First-principles data

* Cs2Li4Br5Cl (space group No. 121), strained +3.6% in shear between [100] and [001]: GGA-PBEsol static dielectric constant 6.1
* Ga5P3As2 (space group No. 8), under 1 GPa pressure: GGA-PBEsol (remark: doubtful) static dielectric constant 13.5
* yttrium bismuth oxide YBiO3 (space group No. 15): r²SCAN static dielectric constant 22.8
* K2ThAu2Te4 (space group C2/m): GGA-PBEsol (remark: doubtful) static dielectric constant 15.4
* Mg7Si8O22(O2) (space group C2/m): r²SCAN static dielectric constant 6.0
* boron nitride (space group No. 216), +2% (111) biaxial strain: LDA static dielectric constant 6.9; vs experiment: unstrained BN (cubic, F-43m): static permittivity = 7.1 (300 K, IR reflectivity)
* Ba2As6O11 (space group No. 1): r²SCAN static dielectric constant 11.9
* chalcopyrite NaPN2 (space group No. 122): r²SCAN static dielectric constant 9.3
* bixbyite indium oxide (space group No. 206), +2.4% (001) biaxial strain, out-of-plane dimension fixed: r²SCAN static dielectric constant 11.8
* indium aluminum oxide InAlO3 (space group No. 62): r²SCAN static dielectric constant 20.3
* Tl3AsSe3 (space group R3m): r2SCAN and r2SCAN+rVV10 static dielectric constant 23.9; vs experiment: static permittivity = 26 (microwave measurement at 9.6 GHz)
* Li2HgGeS2Se2 (space group C2): r²SCAN static dielectric constant 11.0